First-principles data

At the MEAM (force field) level, hcp Zr shows a volume of 23.2 Å³ per atom. As measured, it has a volume of 23.28 Å³/atom (diffraction). At the HSE06 level, AgScSe2 (#164) shows a calculated least direct gap of 2.26 eV, a density of 5.88 g/cm³ and an energy above competing phases of 7 meV/atom. Measurements on AgScSe2 (orthorhombic, AgErSe2 type, P212121) find a density of 5.33 g/cm³ (X-ray density).